beta-Na₂S₂
functional: hybrid DFT (HSE06)
computed band gap: 2.34 eV

Fe₅Pd₇Se₈ in Pm, No. 6
functional: DFT (r2SCAN)
computed band gap: 0.00 eV

Rb₂CePaTe₄ in P2/m, No. 10
functional: hybrid DFT (HSE06)
computed band gap: 0.00 eV

SrLaAg₂ in P4/mmm, No. 123
functional: DFT (r2SCAN)
computed band gap: 0.00 eV

Sr₂PbO₄ in Pbam, No. 55
functional: GW (G0W0@r2SCAN)
computed band gap: 2.97 eV
expt.: band gap = 1.75 eV (orthorhombic Pbam, powder, 300 K, UV-Vis diffuse reflectance)

ZnTi₂O₂(PO₄)₂ in Fdd2, No. 43
functional: hybrid DFT (HSE06)
computed band gap: 4.71 eV

bobjonesite (VO(SO₄)·3H₂O)
functional: hybrid DFT (HSE06)
computed band gap: 4.54 eV

MgPtAsO₆ in P3̄1c, No. 163
functional: hybrid DFT (HSE06)
computed band gap: 0.00 eV

TlSr₂YCu₂O₇ in Pmm2, No. 25
functional: DFT (r2SCAN)
computed band gap: 0.47 eV

Y₂ZnS₄ thiospinel
functional: GW (G0W0@r2SCAN)
computed band gap: 2.19 eV

La₄CrOSe₆ in Pmn2₁, No. 31
functional: hybrid DFT (HSE06)
computed band gap: 1.68 eV

Rb2PdF3Cl in Amm2, on the lattice of K2PdF3Cl
functional: DFT (r2SCAN)
computed band gap: 1.70 eV